Crystal  Symmetry  Case  Method  Remark  Result  measured
rubidium potassium cadmium arsenide Rb2K2CdAs2  R-3m  -  r2SCAN+rVV10  -  energy spacing of the two uppermost valence bands 0.07 eV  -
lutetium bismuth oxide LuBiO3  R3c  -  r2SCAN  -  Lu-projected ⟨ωph⟩ 137 cm-1; Bi-projected ⟨ωph⟩ 102 cm-1; O-projected ⟨ωph⟩ 371 cm-1  -
intermetallic Zr2Fe  I4/mcm  (211) slab, Fe-terminated, with Zr beneath  r2SCAN  -  direction-averaged surface stress (tensile positive) 0.9 N/m  -
film of monoclinic As2Se3(010) on antiperovskite Sr3BiN(110)  -  -  r2SCAN+rVV10  -  W_sep 0.95 J/m2; shortest interatomic distance across the interface 1.75 Å; potential step due to the interface dipole 2.25 eV  -
C4H8Cl2GeO2  C2/c  positive charge carriers (holes)  HSE06 with spin–orbit coupling  -  S (300 K, doping 1e+18 cm⁻³) 683 μV/K; S (300 K, doping 1e+19 cm⁻³) 485 μV/K; S (300 K, doping 1e+20 cm⁻³) 290 μV/K; S (300 K, doping 1e+21 cm⁻³) 117 μV/K  -
Sr2P2O7 (strontium pyrophosphate)  C2/m  -  r2SCAN  elastically unstable  D_calc 3.58 g/cm3  Sr2P2O7 (α, Pna21): density = 3.65 g/cm³ (X-ray)
MgCrO4·11H2O  P-1  -  r2SCAN+rVV10  -  E_hull 3 meV/atom; energy of cohesion 3.82 eV/atom; D_calc 1.61 g/cm3  -
barium palladium silicide BaPdSi  P2_13  -  HSE06 with spin–orbit coupling  -  Seebeck coefficient S (undoped, DOS scattering, 300 K) -4 μV/K; Seebeck coefficient S (undoped, DOS scattering, 600 K) -8 μV/K; Seebeck coefficient S (undoped, DOS scattering, 900 K) -12 μV/K  -
intermetallic RhCo  I4_1/amd  -  r2SCAN+rVV10  -  N(E) within ~0.2 eV of EF 0.789 states/eV per atom; average vF 3.585 10⁵ m/s; spin polarisation near the Fermi level -52.40 %; maximum spin magnetic moment on a single atom 2.184 μB  -
tetragonal yttrium niobate  -  (001) slab, 8.2 Å thick film  HSE12  -  surface electron affinity 2.82 eV  -
ordered Tl2Cd0.5Hg0.5SiTe4  P-42m  -  evGW0@r2SCAN  -  lowest photon energy hν with α ≥ 10 μm⁻¹ 2.056 eV; reflectance at 589 nm 36.00 %; refractive index at 589 nm 3.913; refractive index at 193 nm 1.536; extinction coefficient at 193 nm 2.273  -
film of monoclinic NbSb2(001) on tetragonal Zr3GeO8(001)  -  -  r2SCAN+rVV10  -  shortest interatomic distance across the interface 2.05 Å; potential step due to the interface dipole -0.30 eV  -
intermetallic TaPt2  Cmcm  -1.5% [100] uniaxial strain  PBEsol  -  cell volume per atom 15.8 Å^3/atom  unstrained TaPt2 (Cmcm): volume = 15.90 Å³/atom (diffraction)
intermetallic ZrNi12In3  P4/mmm  -  r2SCAN  -  ρλ along the worst axis 29.4 ×10⁻¹⁶ Ω m²; current spin polarization 17 %  -
LiTaO2  P63/mmc  electrons  r2SCAN with spin–orbit coupling  -  maximum S²σ/τ at 300 K 12 ×10¹⁰ W/(m K² s); maximum S²σ/τ at 600 K 29 ×10¹⁰ W/(m K² s); maximum S²σ/τ at 900 K 43 ×10¹⁰ W/(m K² s)  -
wurtz-stannite SnCdLi2S4  -  -  G₀W₀@r2SCAN (with r2SCAN's spin-orbit coupling added)  -  computed Eg^dir (G0W0+SOC) 3.65 eV; lowest direct bandgap relative to the fundamental bandgap (one-shot GW with spin-orbit interaction) 0.00 eV  -